Ba$_{3}$Cu$_{2}$Au$_{4}$ in C2/m; DFT (r2SCAN); DOS(E$_{F}$): 0.34 per eV per atom
Ba3In2O5F2 in I4/mmm; r2SCAN shifted to the HSE06 gap; optical absorption edge at 1 μm⁻¹ (direct transitions only): 4.30 eV; calculated energy difference ΔE (absorption onset minus band gap): 1.08 eV; optical absorption edge at 10 μm⁻¹ (direct transitions only): 5.56 eV; direct optical absorption coefficient α at λ = 589 nm: 0.00 per μm; ideal solar cell efficiency for a 0.5 μm thick absorber with direct absorption only: 0.0 %
Cs$_{2}$CuAuCl$_{6}$ in I4/mmm; r2SCAN+rVV10; atomic volume: 27 Å³/atom
Sn$_{5}$Ge$_{3}$Si$_{2}$ in R3m; SevenNet-0 (machine-learned potential); lowest optical phonon frequency at Γ (imaginary shown as negative): 24.39 cm^-1
Tl$_{4}$NpO$_{5}$ in I4/m; r2SCAN+rVV10; bulk modulus: 46 GPa
Sc$_{5}$SbTe$_{4}$ in Immm; r2SCAN+rVV10; plasma frequency ω$_{p}$: 4.48 eV; Fermi-surface rms average of v$_{F}$: 5.47 ×10⁵ m/s; product of resistivity and mean free path: 14.0 ×10⁻¹⁶ Ω m²; ω$_{p}$,min: 4.21 eV; largest principal plasma frequency: 4.78 eV; resistivity × MFP along the best axis: 12.4 ×10⁻¹⁶ Ω m²
Zn$_{4}$SnSiO$_{8}$ in P3m1; BLYP+D3; heat of formation: -1.7 eV per atom
Mg$_{8}$AuSn$_{2}$ in Immm; DFT (r2SCAN); DOS at the Fermi level (SOC included): 0.24 per eV per atom
magnesium telluride (MgTe) in P6$_{3}$/mmc; r2SCAN+rVV10; atomic volume: 26 Å³/atom; vs experimental value: MgTe (P63mc): volume 33.00 Å³/atom (diffraction)
Ba$_{2}$MgGa$_{3}$Sn$_{4}$ in P$\bar{4}$m2; DFT (r2SCAN); optical reflectivity R at 450 nm: 61 %; optical reflectivity R at 550 nm: 59 %; optical reflectivity R at 633 nm: 56 %; optical reflectivity R at 650 nm: 56 %
IrSn in R-3m; DFT (r2SCAN); heat of formation: 0.1 eV per atom
BaSr2O3 in P-3m1, (10-10) surface, ending in half a plane of BaO over SrO, from the bulk band edges; DFT (r2SCAN); valence band maximum below the vacuum level: 3.8 eV